Calculated properties

Compound, Space group, Case, Functional, Remark, Result, expt.
MgO, P3m1, -, r2SCAN, -, band gap pressure coefficient 43.0 meV/GPa; calculated ∂Eg/∂(ln V) -5.38 eV; calculated V(∂Eg^dir/∂V) -5.38 eV; hydrostatic bulk modulus 125 GPa, MgO (Fm-3m): bulk modulus 164 GPa
LiMnO4, Cmcm, -, r2SCAN, -, band gap pressure coefficient -32.7 meV/GPa; calculated ∂Eg/∂(ln V) 0.97 eV; calculated V(∂Eg^dir/∂V) 1.41 eV; hydrostatic bulk modulus 29.8 GPa, -
CsO4OsRb2, I-4m2, -, r2SCAN, -, absolute local spin moment on Os including SOC 0.32 μB, -
Cl6InMn2Tl, C2/c, -, r2SCAN+U+rVV10, -, E_above_hull 100 meV atom⁻¹; density 3.73 g/cm³; heat of formation with spin-orbit effects included -1.306 eV atom⁻¹, -
BaNb2O6, C2221, -, HSE06, -, calculated band gap 4.45 eV, "band gap 3.77 eV (powder, diffuse reflectance)"
ordered inverse spinel Mg2O4Ti, -, "fluorine at the oxygen position (FO), Wyckoff position 8d at (0.03, 0.26, 0.75)", r2SCAN with HSE06 band edges, further charges may be stable, 300 K emission peak width (FWHM) for capture of a VBM hole by the 0 charge state 0.72 eV, -
ScRhCu2, I4/mmm, -, r2SCAN, -, plasma energy 4.03 eV; rms Fermi velocity ⟨v_F²⟩^(1/2) 5.72 ×10⁵ m/s; ρλ 18.7 ×10⁻¹⁶ Ω m²; minimum plasma energy ħω_p 3.74 eV; max. plasma freq. 4.56 eV; best-axis ρλ 14.7 ×10⁻¹⁶ Ω m², -
Cl6Cs2LiSb, Fm-3m, -, r2SCAN+rVV10, -, density 3.57 g/cm³; energy relative to competing phases -3 meV atom⁻¹; energy of cohesion 3.23 eV atom⁻¹, -